r²SCAN predicts that Ni9CrZr2 [No. 123] has a mean Bader charge (Zr) of 1.57 e, a mean Bader charge (Cr) of 0.84 e and a mean Bader charge (Ni) of -0.44 e.
r2SCAN+rVV10 shifted to the HSE06 gap predicts that C19H15N2P [No. 2] has an onset of direct absorption at 1 per μm of 3.77 eV, a theoretical onset above band gap of 0.07 eV, an onset of direct absorption at 10 per μm of 3.97 eV, a direct absorption at 589 nm of 0.00 per μm and an efficiency of an ideal solar cell 0.5 μm thick by direct absorption of 0.4 %.
r2SCAN0 predicts that NaBaP3O9·3H2O [No. 2] has a net moment of 0.00 μB per atom.
PBEsol+DMFT gives Cu2Pd5NiMn4 [No. 139] a largest lasting moment of a d shell in the paramagnet of 3.962 μB and a largest instantaneous moment of a d shell of 4.047 μB.
r²SCAN gives SrY2MnN4 [Cmcm] a states at the Fermi level per eV per atom of its element (Sr 4d) of 0.025, a states at the Fermi level per eV per atom of its element (Y 4d) of 0.077, a states at the Fermi level per eV per atom of its element (Mn 3d) of 0.33 and a states at the Fermi level per eV per atom of its element (N 2p) of 0.083.
r²SCAN gives Ga6AgMg5 [No. 71] a colour CIELAB (L*) of 89, a colour CIELAB (a*) of -3, a colour CIELAB (b*) of -2 and a colour CIELAB (C*) of 4.
r2SCAN+rVV10 predicts that Fr6ICl5 [No. 12] has a nearest neighbours (Fr–Cl) of 3.43 Å and a nearest neighbours (Fr–I) of 3.78 Å.
GGA-PBEsol predicts that In2CuPtTi2 [No. 187] has a lowest optical phonon at the zone centre (negative if imaginary) of 67.02 cm⁻¹, a resistivity from phonons at 300 K (in the basal plane) of 95.26 μΩ cm, a resistivity from phonons at 300 K (along c) of 18.86 μΩ cm, an electron-phonon coupling constant λ of 0.543 and an electrons' mean free path at 300 K of 2.756 nm.
r2SCAN + spin-orbit coupling predicts that holes in SrHgO2 [R-3m] has a Seebeck coefficient at 900 K (doping 1e+18 per cm³) of 825 μV/K, a Seebeck coefficient at 900 K (doping 1e+19 per cm³) of 627 μV/K, a Seebeck coefficient at 900 K (doping 1e+20 per cm³) of 430 μV/K and a Seebeck coefficient at 900 K (doping 1e+21 per cm³) of 248 μV/K.
r2SCAN+rVV10 gives Pnma YScO3(001) on Pnma SrRuO3(100) (remark: this method missed its lab check) a static permittivity of the film along the normal of 23.8.
r²SCAN predicts that ZnCdSe2 [No. 156] has a powder d of 15.4 pm/V, a largest d with pump and harmonic polarised alike of 37.0 pm/V and a Miller ratio of 0.097 pm/V.
HSE predicts that VPbO3Cl [No. 62] (structure from r2SCAN with the rVV10 vdW correction) has a theoretical least direct gap of 3.30 eV. Measurements on it find a band gap of 2.25 eV (powder, diffuse reflectance).
r2SCAN+U predicts that CoLi2P2O7 [No. 15] has a largest spin moment within a sphere of 2.58 μB, a mean spin splitting in the top 1 eV of filled states of 0.019 eV, a mean spin splitting in the bottom 1 eV of empty states of 0.001 eV and a best other order less best altermagnet of 0.0 meV per magnetic atom.
r²SCAN gives CuTaGe2 [No. 129] an energy of formation of -0.16 eV per atom.
PBEsol+DMFT at 600 K with a fixed double counting predicts that La4Pd3Pb4 [R3] has a magnetic ions' share of the states at the poorer edge of the gap by DMFT, taken as 0 if there is no gap or a wide band sets it of 0.00 %.
r²SCAN gives Sn3Ni4MgSr2 [No. 115] a resistivity times mean free path along worst axis of 24.2 ×10⁻¹⁶ Ω m².
r2SCAN+rVV10 predicts that RuRbBrCl6 [No. 1] has a quadrupole coupling size (Ru) of 149 MHz, a highest NQR line (Ru) of 44.5 MHz, a field gradient Vzz (Br) of 118 ×10²¹ V/m², a field gradient's asymmetry (Br) of 0.05, a quadrupole coupling size (Br) of 880 MHz and a highest NQR line (Br) of 440 MHz.
HSE predicts that TaCs3O4 [No. 44] has an energy of formation of -2.27 eV per atom.
r2SCAN+rVV10 with HSE06 band edges predicts that Fm-3m RbF(100) on R-3m Ca2AsI(10-14) has a valence offset (film less substrate) of -5.26 eV and a conduction offset (film less substrate) of 0.374 eV.
r2SCAN+D3(BJ) gives Sn2HfSe6 [No. 148] ([11-20] axis strained uniaxially by +2.4%) an energy relative to the unstrained cell of 4.140 meV/atom and a uniaxial stress, positive in tension of 2.083 GPa.
r2SCAN+D3(BJ) predicts that Ti2W2S7Se [No. 156] (+1.5% biaxial strain parallel to (0001)) has a strain normal to the (0001) plane of -0.505 %.
revPBE predicts that CsSCN [No. 62] (remark: it relaxed far from the starting structure; from a calculation that gave no moduli) has an elastic constant C11 of 9.7 GPa, an elastic constant C12 of 1.1 GPa, an elastic constant C13 of 4.7 GPa, an elastic constant C33 of 7.2 GPa, an elastic constant C44 of 1.2 GPa and an elastic constant C66 of -2.2 GPa.
r²SCAN predicts that a neutral vacant tantalum site (VTa) in Ta5N6 [No. 193] (4d (1/3, 2/3, z) with z = 0, Ta-rich chemical potentials) has a unrelaxed formation energy of 2.25 eV and a change of net moment of 0.0 μB.
HSE gives PaNdC2 [No. 166] an energy of formation of -0.42 eV per atom.
r²SCAN predicts that Zn2PdSr [No. 160] has a mean Bader charge (Sr) of 1.37 e, a mean Bader charge (Pd) of -1.11 e and a mean Bader charge (Zn) of -0.13 e.
r2SCAN+rVV10 shifted to the HSE06 gap gives C13H15Cl4NO4 [No. 4] a refractive index at long wavelengths of 1.71, an electronic permittivity of 2.92, a refractive index at 589 nm of 1.74, a birefringence at long wavelengths of 0.128, a birefringence at 589 nm of 0.144 and a Abbe number of 27.
r²SCAN predicts that Ga2In2PSb3 [No. 115] (remark: doubtful: the gap is so narrow that the bands may be crossed or inverted) has a theoretical smallest direct gap of 0.084 eV.
r2SCAN+U gives NiGeB2O6 [No. 148] a net moment of 0.20 μB per atom.
GGA-PBEsol predicts that PtNb3Hf2 [No. 166] has a bulk modulus of 178 GPa.
rigid-ion Morse (force field) predicts that TiZrSi2O8 [No. 119] (1/1 superlattice) has a volume of 10.6 Å³ per atom.
the study of doping limits (r2SCAN+rVV10, against HSE06's band edges) gives In6Se7 [P21/m] a n-type doping limit below the conduction-band bottom of 0.28 eV and a p-type doping limit above the valence-band top of -0.15 eV.
r²SCAN gives TiV4Si3 [I4/mcm] (remark: With all its spins parallel, the crystal lies 6.3 meV per spin above this order in r2SCAN, which is far less than in the model. So its spins don't follow the model, and none of these values can be relied on) a Neel temperature of 324 K, a mean field temperature of 481 K, a Curie Weiss temperature of -462 K, a magnon bandwidth of 322 meV, a fastest magnon speed of 95 km/s and a slowest magnon speed of 73 km/s.